Simulation summary

Within r2SCAN, AcGaO3 (space group Pm-3m) is found to have a Ga 4s PDOS per atom integrated over occupied states of 0.4, a mean energy of the filled gallium 4s states measured from the valence band edge of -5.72 eV, a Ga 4p PDOS per atom integrated over occupied states of 0.7, a mean energy of the filled gallium 4p states measured from the valence band edge of -3.48 eV, an Ac 6d PDOS per atom integrated over occupied states of 1.0 and a mean energy of the filled actinium 6d states measured from the valence band edge of -2.19 eV.
Ta₂MnCo₉ (space group No. 123) was studied in r2SCAN, where its Fermi-level DOS including spin-orbit effects equals 0.72 per eV per atom and its cohesive energy with SOC equals 5.02 eV per atom.
Within r2SCAN, CrMnCoGe (space group No. 216) is found to have a σ_abs/V for a small spherical nanoparticle in water at λ = 400–700 nm of 12 μm²/μm³ and a σ_abs/V for a small spherical nanoparticle in water at λ = 700–1350 nm of 3.3 μm²/μm³.
SrAg4P2 (space group R-3m) was studied in HSE06, where its theoretical band gap Eg equals 0.00 eV.
SrAsP2 (space group C2/m) was studied in r2SCAN, where its mean Bader charge on strontium atoms equals 1.46 e, its mean Bader charge on arsenic atoms equals -0.06 e and its mean Bader charge on phosphorus atoms equals -0.70 e.
Within r2SCAN, Mg₈Ir₂Bi (space group No. 8) is found to have a resistivity–mean free path product along the worst axis of 37.1 ×10⁻¹⁶ Ω m².
InAl₂SbAs₂ (space group No. 71) was studied in LDA, where its lowest zone-center optical phonon frequency (negative if imaginary) equals -104.9 cm^-1.
Within HSE06, KLaO₂ (space group No. 166) is found to have an atomic volume of 18.6 Å³/atom. In the lab, KLaO2 (R-3m) shows a volume of 18.49 Å³/atom (diffraction).
Within r²SCAN+rVV10, RbYHgCl₆ (space group No. 163) is found to have a Rb 4p PDOS per atom integrated over occupied states of 6.0, a mean energy of the filled rubidium 4p states measured from the valence band edge of -8.42 eV, an Y 4d PDOS per atom integrated over occupied states of 1.6, a Hg 5d PDOS per atom integrated over occupied states of 10, a mean energy of the filled mercury 5d states measured from the valence band edge of -4.87 eV and a Cl 3p PDOS per atom integrated over occupied states of 5.6.
Within HSE06, LaCdAsO (space group P4/nmm) is found to have a theoretical minimum vertical gap between the valence and conduction bands of 1.84 eV and a theoretical band gap including spin-orbit coupling of 1.74 eV.
Mg₄NiPt₁₅ (space group No. 123) was studied in r2SCAN, where its theoretical band gap Eg equals 0.00 eV.
A (1 1 0)-oriented surface of Co₄Sc₃Cr₂V₃O₁₆ (space group No. 3) was studied in r2SCAN, where its surface energy σ equals 1.36 J/m².
Within r2SCAN, As_Si substitutional impurity at the interface between TiC(111) and 4H-SiC(0001̄) (sheet concentration of 3.05×10¹⁴ atoms/cm²) (remark: a nearly equal site gives another shift; the Fermi level reaches a band edge; the cell has a built-in field; an idealized interface; this method failed its lab check on Si and Ge) is found to have a Schottky barrier height for electrons of -0.30 eV and a hole Schottky barrier height of 2.90 eV.
Within r2SCAN, cubic mercuric fluoride is found to have a constant-volume specific heat (Cv, 298 K) of 0.289 J/g·K.
Sr₂RhAu (space group No. 11) was studied in r2SCAN, where its mean Bader charge on strontium atoms equals 1.30 e, its mean Bader charge on rhodium atoms equals -1.36 e and its mean Bader charge on gold atoms equals -1.24 e.
Dilute-limit Ge incorporation in hexagonal pentatitanium trisilicide was studied in r2SCAN (remark: it replaces Si), where its enthalpy of solution at saturation equals 0.00 eV and its volume change equals 1.6 Å³ per solute atom.
Ti₂SiSb₃ (space group No. 115) was studied in r2SCAN, where its shear modulus G equals 71.3 GPa, its E equals 174 GPa, its Poisson ratio (ν) equals 0.22, its crystallographic density Dx equals 6.82 g/cc, its bulk modulus (K) equals 102 GPa and its universal anisotropy index (5G_V/GR + KV/KR − 6) equals 0.23.
Within r²SCAN+rVV10, NiVTe (space group No. 164) is found to have a formation energy per atom of -0.27 eV per atom.
Rb₂VO₂F₃ (space group No. 62) was studied in r2SCAN, where its abs(CQ) for O equals 2.41 MHz and its highest O NQR frequency equals 0.643 MHz.
Within r2SCAN, CaAg₃Zn₂ (space group No. 63) is found to have a g(EF) of 0.37 per eV per atom.
Y₄Ru₃Pd (space group No. 123) was studied in r2SCAN, where its shear modulus G equals 46.9 GPa, its E equals 124 GPa, its Poisson ratio (ν) equals 0.32, its crystallographic density Dx equals 7.96 g/cc, its bulk modulus (K) equals 113 GPa and its universal anisotropy index (5G_V/GR + KV/KR − 6) equals 0.35.
Rb₃Hg₂MnCl₉ (space group No. 164) was studied in r²SCAN+U+rVV10, where its Weiss temperature equals -74 K.
Within r2SCAN, Ru₂NbSi (space group No. 123) is found to have an abs(CQ) for Nb of 51.2 MHz, a highest Nb NQR frequency of 8.54 MHz, a Si-site Vzz of -1.65 ×10²¹ V/m² and an asymmetry parameter of the electric field gradient at Si of 0.00.
Co₄Rh₃Ir₂ (space group No. 12) was studied in r2SCAN, where its formation energy per atom equals 0.02 eV per atom.
Within TASK, CsNCO (space group No. 160) is found to have an electron effective mass of 0.63 m_e.
La₆TeSe₂S₃ (space group No. 12) was studied in HSE06, where its theoretical band gap including spin-orbit coupling equals 0.00 eV.
Within TM, Y3PbC (space group Pm-3m) (-1.6% biaxial strain in the (110) plane) is found to have an atomic volume of 22.7 Å³/atom.
Within vdW-DF3-opt1, Au₃SF₂ (space group No. 71) (+0.8% strain applied along the [100] axis) is found to have a DOS near EF (about ±0.2 eV) of 0.248 states/eV per atom, a strain energy of 0.185 meV per atom and a uniaxial tensile stress (negative in compression) of 0.515 GPa.
Within r2SCAN, Nb12MoO33 (space group P1) (remark: signs depend on the cell's orientation) is found to have an ionic contribution to the Pockels coefficient r31 of -0.48 pm/V, an ionic contribution to the Pockels coefficient r41 of -0.56 pm/V, an ionic contribution to the Pockels coefficient r62 of -0.48 pm/V, an ionic contribution to the Pockels coefficient r53 of 0.47 pm/V, an ionic contribution to the Pockels coefficient r21 of 0.23 pm/V and an ionic contribution to the Pockels coefficient r11 of -0.22 pm/V.
a bilayer with InSe on top of PtTeS was studied in r²SCAN+rVV10, where its adhesion energy equals 13.76 meV Å⁻², its interlayer distance equals 3.312 Å and its interlayer dipole step equals -0.197 eV.
La₂Co₅Ga₂ (space group No. 166) was studied in r2SCAN, where its largest atomic magnetic moment equals 1.82 Bohr magnetons, its saturation magnetic polarisation Js equals 0.19 T and its magnitude of the spin polarization at the Fermi level equals 44 %.
Within r2SCAN, ScNi₄Si (space group No. 65) is found to have a stiffness matrix element C11 of 279 GPa, a stiffness matrix element C12 of 121 GPa, a stiffness matrix element C13 of 117 GPa, a stiffness matrix element C22 of 311 GPa, a stiffness matrix element C23 of 119 GPa and a stiffness matrix element C33 of 357 GPa.